Calculated properties

| crystal | space group | system | method | result | lab value |
|---|---|---|---|---|---|
| Ge1 Mo2 O2 | - | sheet | PBEsol | theoretical VBM–CBM gap 0.00 eV | - |
| F2 H2 O2 Si1 | #61 | - | r2SCAN+rVV10 | formation energy -2.35 eV/atom | - |
| Sn1 Sr2 | #62 | - | r2SCAN | density 4.25 g cm⁻³; signed distance to the hull of all other phases (positive above) -66 meV per atom; cohesive energy Ec 3.04 eV/atom | density 4.29 g/cm³ (NiSiTi type, X-ray diffraction) |
| LaSn | Pnma | - | PBE | density 6.63 g cm⁻³; signed distance to the hull of all other phases (positive above) 8 meV per atom; cohesive energy Ec 4.50 eV/atom; D(EF) 0.78 per eV per atom | - |
| Cs1 O2 Y1 | #194 | - | r2SCAN | shear modulus μ 44 GPa; elastic modulus 113 GPa | - |
| C1 Mo1 W1 | #156 | keeping the HfMoC lattice | PET-OMat-S (machine-learned potential) | minimum optical phonon frequency ω_min at the Γ point (imaginary modes negative) 131.5 1/cm | - |
| GaSb:Cd (N_Cd = 10^20.3 cm⁻³, T_growth = 700 °C, anion share = 0.8) | - | - | HSE (33% exact exchange) defect energies in mass action | log10 of the free hole concentration p in cm⁻³ 20.29; log10 of the solubility limit in cm⁻³ 20.06; thermodynamic supersaturation 0.138 eV | - |
| fluorite-type SrBr2 | - | - | RPBE | cell volume per atom 36.9 Å³/atom | SrBr2 (P4/n): volume 32.22 Å³/atom (diffraction) |
| Br3 Co1 Tl1 | #167 | - | r2SCAN+rVV10 | cell volume per atom 26.5 Å³/atom | - |
| Ge3Si | P-4m2 | - | PBEsol | Voigt–Reuss–Hill shear modulus 53.22 GPa; Hill-averaged Young's modulus 129.0 GPa; C11 153.5 GPa; C12 22.61 GPa; C13 48.39 GPa | - |
| Ag | - | - | TPSS | density of states N(E) averaged over approximately EF ± 0.4 eV 0.294 states/eV per atom | - |
| Dy8 H1 | #164 | - | r2SCAN | cell volume per atom 28.4 Å³/atom | - |
| Cl1 H1 Mg1 O1 | #186 | - | PBE | cell volume per atom 13.4 Å³/atom | - |
| SnSiO4 | I-4 | -1.2% uniaxial strain along [001] | PBEsol | total energy per atom referenced to zero strain 0.231 meV per atom; uniaxial stress (tension positive) -0.254 GPa | - |
| Hg1 Rh2 Te1 | #187 | - | r2SCAN+rVV10 | formation energy -0.11 eV/atom | - |
| Ca2Rh2H5 | P4/mmm | - | r2SCAN with the coupling to phonons | r2SCAN Sommerfeld coefficient 4.99 mJ/(mol K²) | - |
| ordered Cd0.5Mg0.5CS3 | #148 | biaxially strained by +1% in the (0001) plane | r2SCAN | theoretical minimum vertical band gap 1.646 eV | - |
| CeS2 | Fm-3m | - | r2SCAN | magnetic moment 0.00 μB/atom | - |
| Pt1 Re2 | #62 | - | r2SCAN | density 21.42 g cm⁻³; signed distance to the hull of all other phases (positive above) 79 meV per atom; cohesive energy Ec 7.09 eV/atom; D(EF) 0.60 per eV per atom | - |
| Nb1 S2 Se2 V1 | #187 | P = 1.5 GPa | WC | density of states N(E) averaged over approximately EF ± 0.2 eV 0.549 states/eV per atom; spin polarization near the Fermi level 1.31 %; maximum site-projected spin moment 0.862 μ_B | - |
| Ce3B2N4 | Immm | - | r2SCAN | cell volume per atom 12.9 Å³/atom | volume 13.40 Å³/atom (diffraction) |
| BiIn2SbTe6 | Cm | sheet, 1 layer | PBE+D3(BJ) | energy of cleavage 0.44 J/m² | - |
| Cu4 In1 Tb1 | #216 | - | r2SCAN | density 9.49 g cm⁻³; D(EF) 0.03 per eV per atom | - |
| Mn3 O6 V1 | #5 | - | r2SCAN+U | formation energy -2.11 eV/atom | - |
| C4 Mo1 Si3 | #156 | - | PBEsol | cell volume per atom 10.9 Å³/atom | - |
| AlCu | P63/mmc | - | r2SCAN | cell volume per atom 13.2 Å³/atom | AlCu (C2/m): volume 14.03 Å³/atom (diffraction) |
| Ge2 Mo1 Si2 Ti1 | #22 | - | r2SCAN | formation energy -0.32 eV/atom | - |
| SrPaN2 | P63/mmc | - | anisotropic Eliashberg theory in PBEsol | Tc (aniso. Eliashberg) 0.0 K | - |
| Ca1 I1 N1 Zn1 | #186 | - | r2SCAN | formation energy -0.70 eV/atom | - |
| Fe1 Ni1 Se4 | #14 | - | r2SCAN | cell volume per atom 17.1 Å³/atom | - |
| Ba1 F1 | #129 | - | vdW-DF3-opt2 | magnetic moment 0.00 μB/atom | - |
| full-Heusler TiNi2Sn | - | P = 6 GPa | PBEsol | K0 201 GPa | - |